According to r²SCAN+U, CrSb3O6 in Ima2 has an E_f of -1.61 eV atom⁻¹.
Measurements on KF (Fm-3m) find a volume of 19.11 Å³/atom (diffraction). At the r²SCAN+D3(BJ) level, B1 potassium fluoride shows an average volume per atom of 18.4 Å^3/atom.